We ran HSE06 on IrMgKH6 [P312, No. 149] and found that its calculated smallest direct gap is 4.68 eV, its calculated band-gap energy (incl. SOC) is 4.25 eV and its calculated lowest direct bandgap including spin-orbit interaction is 4.25 eV. We ran r2SCANh on TaTiGaO6 [P4_2nm, No. 102] and found that its calculated smallest direct gap is 3.26 eV, its calculated band-gap energy (incl. SOC) is 3.26 eV, its mass per unit volume is 6.87 g/cc and its energy above the lowest-energy combination of other phases is 24 meV atom⁻¹. When C8H8FNO2 [P2_1/c, No. 14] is calculated with r2SCAN+rVV10, the calculated smallest direct gap is 4.19 eV. When MgK6O4 [P6_3mc, No. 186] is calculated with GW (G0W0@r2SCAN), the calculated smallest direct gap is 3.99 eV, the quasiparticle residue at the top of the valence band is 0.74 and the QP renormalization factor Z_CBM is 0.84. When C11H21NO4 [P21] is calculated with HSE06, the calculated smallest direct gap is 6.67 eV and the calculated band-gap energy (incl. SOC) is 6.67 eV. We ran HSE06 on minyulite (KAl2(PO4)2F·4H2O) and found that its calculated smallest direct gap is 7.05 eV and its calculated band-gap energy (incl. SOC) is 7.05 eV. We ran GW (G0W0@r2SCAN) on Ba2CdB6O12 [R-3] and found that its calculated smallest direct gap is 7.93 eV, its quasiparticle residue at the top of the valence band is 0.80, its QP renormalization factor Z_CBM is 0.86, its calculated band-gap energy (incl. SOC) is 7.37 eV and its calculated lowest direct bandgap including spin-orbit interaction is 7.92 eV. As measured, it has a band gap of 4.59 eV (powder, UV-vis-NIR diffuse reflectance). When Ta4AlSc3O16 [P-1, No. 2] is calculated with r2SCANh, the calculated smallest direct gap is 3.96 eV, the mass per unit volume is 6.91 g/cc and the energy above the lowest-energy combination of other phases is 56 meV atom⁻¹. We ran HSE06 on RbCs2As [P6_3/mmc, No. 194] and found that its calculated smallest direct gap is 0.77 eV and its calculated band-gap energy (incl. SOC) is 0.49 eV. We ran HSE06 on Be2ZnNa2O4 [Cm, No. 8] and found that its calculated smallest direct gap is 3.19 eV. When PuFeCsSe3 [Cmcm, No. 63] is calculated with HSE06, the calculated smallest direct gap is 0.67 eV. We ran HSE06 on Al4MnHgSe8 [P-4, No. 81] and found that its calculated smallest direct gap is 2.68 eV. We ran r2SCAN+U on W2Fe2O9 [Cmc2_1, No. 36] and found that its calculated smallest direct gap is 2.21 eV. We ran GW (G0W0@r2SCAN) on Bi4SnTe7 [P-3m1] and found that its calculated smallest direct gap is 0.85 eV, its quasiparticle residue at the top of the valence band is 0.76 and its QP renormalization factor Z_CBM is 0.78. We ran GW (G0W0@r2SCAN) on MgF2 [Pbcn] and found that its calculated smallest direct gap is 12.79 eV, its quasiparticle residue at the top of the valence band is 0.84 and its QP renormalization factor Z_CBM is 0.90. Experiment gives MgF2 (P42/mnm) an optical gap of 11.8 eV (single crystal). When Sn2InNaSb4 [I-4, No. 82] is calculated with HSE06, the calculated smallest direct gap is 0.33 eV. When IrLiKCl6 [P-31c, No. 163] is calculated with r2SCAN+rVV10, the calculated smallest direct gap is 0.15 eV. When AlCsTe2 [I-42d, No. 122] is calculated with HSE06+D3, the calculated smallest direct gap is 3.07 eV, the calculated band-gap energy (incl. SOC) is 2.92 eV, the mass per unit volume is 4.69 g/cc and the energy above the lowest-energy combination of other phases is 47 meV atom⁻¹. We ran r2SCAN on TaNpLa2N6 [P2_1/c, No. 14] and found that its calculated smallest direct gap is 0.53 eV and its calculated band-gap energy (incl. SOC) is 0.27 eV. When MnAgCsCl6 [P312, No. 149] is calculated with HSE06, the calculated smallest direct gap is 0.64 eV. We ran HSE06 on CdAg2GeTeSe3 [Cm, No. 8] and found that its calculated smallest direct gap is 0.70 eV, its calculated band-gap energy (incl. SOC) is 0.62 eV and its calculated lowest direct bandgap including spin-orbit interaction is 0.62 eV. We ran GW (G0W0@r2SCAN) on rock salt magnesium selenide [Fm-3m, No. 225] and found that its calculated smallest direct gap is 4.27 eV, its quasiparticle residue at the top of the valence band is 0.80, its QP renormalization factor Z_CBM is 0.82, its calculated band-gap energy (incl. SOC) is 3.40 eV and its calculated lowest direct bandgap including spin-orbit interaction is 4.14 eV. In experiments on MgSe (zinc blende, F-43m), the band gap is 4.05 eV (300 K). When Ba2TeSe [R-3m] is calculated with HSE06, the calculated smallest direct gap is 2.75 eV. When SnMg2Se4 [Cmmm, No. 65] is calculated with HSE06, the calculated smallest direct gap is 1.27 eV. We ran HSE06 on TiMnO4 [Cmmm, No. 65] and found that its calculated smallest direct gap is 1.80 eV, its mass per unit volume is 4.75 g/cc and its energy above the lowest-energy combination of other phases is 26 meV atom⁻¹. When MoZnTeO6 [P2_12_12, No. 18] is calculated with HSE06, the calculated smallest direct gap is 4.26 eV, the calculated band-gap energy (incl. SOC) is 4.10 eV and the calculated lowest direct bandgap including spin-orbit interaction is 4.23 eV. We ran HSE06 on K2HAsO4·6H2O [Cc, No. 9] and found that its calculated smallest direct gap is 6.35 eV and its calculated band-gap energy (incl. SOC) is 6.29 eV. When VNaH3BP2O10 [C2/c, No. 15] is calculated with HSE06, the calculated smallest direct gap is 3.51 eV. We ran HSE06 on Fe2HfThH6 [R-3m, No. 166] and found that its calculated smallest direct gap is 1.42 eV, its calculated band-gap energy (incl. SOC) is 1.38 eV and its calculated lowest direct bandgap including spin-orbit interaction is 1.38 eV. We ran r2SCAN+rVV10 on NaRbCs4As2 [P-6m2, No. 187] and found that its calculated smallest direct gap is 0.51 eV. We ran LDA on BiMg2VO6 [Pnma] and found that its calculated smallest direct gap is 3.23 eV. When In2CaP2 [R-3m, No. 166] is calculated with HSE06+D3, the calculated smallest direct gap is 1.49 eV and the mass per unit volume is 4.66 g/cc.